Simulation summary

According to r2SCAN+U+rVV10, Cs2TlWCl6 (Fm-3m) has an energy above hull of 10 meV/atom and a density of 4.47 g/cm³.

At the r2SCAN+rVV10 level, Rb2AcNpTe4 (P2/m) shows a mean Bader charge (Rb) of 0.78 e, a mean Bader charge (Ac) of 1.91 e, a mean Bader charge (Np) of 1.71 e and a mean Bader charge (Te) of -1.30 e.

At the DFT (r2SCAN) level, LaPd4As3 (P4/mmm) shows a width of hyperbolic range of 0.00 eV and a mean interband ε2 from 800 to 2500 nm of 24.

At the r2SCAN+rVV10 level, rhombohedral InF3(10-14) with a fcc Ni(100) overlayer, lattice match 2 shows a shortest distance across of 1.97 Å and an interface dipole of -2.57 eV.

According to DFT (LDA), Ag2CuAl3 (Pm) has a volume of 15 Å³ per atom.

At the r2SCAN+U level, FeSbO4 (Cmmm) shows a largest atomic moment of 4.03 μB, a magnetisation of 0.00 T and a lead of parallel spins over the best other order of -30 meV per magnetic atom.

At the HSE06 + SOC level, electrons in the conduction band of HT-TiPtGe (Pnma) shows a highest power factor over relaxation time (300 K) of 6.8 ×10¹⁰ W/(m K² s), a highest power factor over relaxation time (600 K) of 13 ×10¹⁰ W/(m K² s) and a highest power factor over relaxation time (900 K) of 14 ×10¹⁰ W/(m K² s).

According to DFT-PBEsol, InAl3P2As2 (R3m) ((0001) plane strained biaxially by +2%, remaining dimensions unchanged) (remark: without LO-TO splitting) has a highest zone-center phonon frequency of 430 cm⁻¹.

At the DFT (r2SCAN) level, Ag2BiO3 (Pnn2) shows a nearest neighbours (Bi–O) of 2.09 Å and a nearest neighbours (Ag–O) of 2.12 Å.

According to r2SCAN + SOC, p-type carriers in BaMgSe2 (Cmcm) has a highest power factor over relaxation time (300 K) of 7.9 ×10¹⁰ W/(m K² s), a highest power factor over relaxation time (600 K) of 22 ×10¹⁰ W/(m K² s) and a highest power factor over relaxation time (900 K) of 37 ×10¹⁰ W/(m K² s).

At the DFT (r2SCAN) level, Sr3PbF8 (I4/mmm) (300 K) shows a lattice thermal conductivity of 3.3 W/(m K), an isotopically pure lattice thermal conductivity of 3.3 W/(m K), a lattice thermal conductivity in 100 nm grains of 2.4 W/(m K), a lattice thermal diffusivity of 1.4 mm²/s, an isochoric heat capacity of 2.31 MJ/(m³ K) and a heat capacity weighted anharmonic linewidth percent of frequency of 3.9.

According to DFT (r2SCAN), Zr2CoSi (P21/m) has a net magnetic moment of 0.0 μB per atom.

At the hybrid DFT (HSE06) level, substitutional F on the O site in amorphous SiO2 (averaged over sites) (remark: this method failed its lab check; a learned potential made the glass; HSE06 spreads holes too much in silica) shows a transition level above valence band (+1/0) of 4.73 eV, a transition level below conduction band (+1/0) of 2.76 eV, a transition level above valence band (0/-1) of 5.06 eV, a transition level below conduction band (0/-1) of 2.43 eV, a transition level above valence band (+1/-1) of 4.89 eV and a transition level below conduction band (+1/-1) of 2.60 eV.

At the r2SCAN+rVV10 level, AgPS3 (P42/mnm) shows a mean Bader basin volume (Ag) of 21.8 Å³, a mean Bader basin volume (P) of 10.8 Å³ and a mean Bader basin volume (S) of 27.9 Å³.

According to r2SCAN+rVV10, C8H12IN3 (P-1) has an energy above hull of 191 meV/atom, a cohesive energy of 4.48 eV/atom, a density of 1.77 g/cm³ and a formation energy with spin-orbit coupling of -0.081 eV/atom.

At the hybrid DFT (HSE06) level, hcp Mg (P63/mmc) (-3.6% [11-20] uniaxial strain) shows a calculated band gap of 0.0 eV. Experiment gives unstrained Mg (P63/mmc) a band gap of 0 eV (a metal, no gap).

According to DFT (r2SCAN), LaPdAuSn2 (P21/m) has a permittivity at 633 nm (ε1) of -2.3 and a permittivity at 633 nm (ε2) of 18.

At the DFT (r2SCAN) level, substitutional N on the O site in InGaZnO4 (P2/m) (alloy in an ordered configuration) (remark: N_O(+4) may not be converged) shows a metastable transition level above valence band (+4/+3) of 0.23 eV.

According to hybrid DFT (HSE06), Na3Sr(O2)4 (Fmmm) has a sizes of the largest moments within atomic spheres (O) of 0.30 μB.

At the optB86b-vdW level, NiAs-type IrSn (at a pressure of 1.5 GPa) (remark: without LO-TO splitting) shows a highest zone-center phonon frequency of 176 cm⁻¹.

According to DFT (r2SCAN), Cu2PdAl (F-43m) has a calculated band gap of 0.0 eV.

According to DFT (r2SCAN), a neutral Fe vacancy in Fe2C (Pnnm) (Fe-rich) has a formation energy of 1.6 eV.

At the r2SCAN+rVV10 level, Y8GeSb5 (I-4) shows a site moments (Ge) of -0.07 μB.

At the rVV10 level, a two-dimensional structure of SnPtS3Se (Cm) (number of layers: 2) shows a cleavage energy of 0.4 J/m².

At the hybrid DFT (HSE06) level, Bi2S3 (R-3c) (+1.6% [0001] uniaxial strain) shows a lowest optical phonon at the zone centre (negative if imaginary) of 26.63 cm⁻¹.

At the r2SCAN+rVV10 shifted to the HSE06 gap level, C13H9FN2O4 (P21) shows a refractive index at long wavelengths of 1.73, an electronic permittivity of 3.01, a refractive index at 589 nm of 1.77, a birefringence at long wavelengths of 0.130, a birefringence at 589 nm of 0.141 and a Abbe number of 27.

According to DFT (r2SCAN), HfNiC (P-62m) has a mean Bader basin volume (Hf) of 11.3 Å³, a mean Bader basin volume (Ni) of 10.9 Å³ and a mean Bader basin volume (C) of 11.2 Å³.

At the HSE06 + SOC level, p-type carriers in KTlO (C2/m) shows a Seebeck coefficient at 600 K (doping 1e+18 per cm³) of 697 μV/K, a Seebeck coefficient at 600 K (doping 1e+19 per cm³) of 499 μV/K, a Seebeck coefficient at 600 K (doping 1e+20 per cm³) of 303 μV/K and a Seebeck coefficient at 600 K (doping 1e+21 per cm³) of 125 μV/K.

According to DFT (r2SCAN), Ba2GaHP4O14 (P-1) has an elastic constant (C44) of 43.2 GPa, an elastic constant (C55) of 47.4 GPa, an elastic constant (C66) of 27.7 GPa, an elastic constant (C14) of -9.3 GPa, an elastic constant (C15) of -5.3 GPa and an elastic constant (C16) of 19.4 GPa.

At the r2SCAN shifted to the HSE06 gap level, BiRuS (P21/c) shows a calculated onset above band gap of 0.05 eV, an onset of direct absorption at 10 per μm of 1.23 eV, a direct absorption at 589 nm of 40 per μm and an efficiency of an ideal solar cell 0.5 μm thick by direct absorption of 30.4 %.

At the r2SCAN+U level, cubic PbVO3 (Pm-3m) shows a reflectance (450 nm) of 27 %, a reflectance (550 nm) of 24 %, a reflectance (633 nm) of 22 % and a reflectance (650 nm) of 21 %.

According to hybrid DFT (HSE06), NaLi2AsBr6 (R3) has a calculated band gap of 3.9 eV.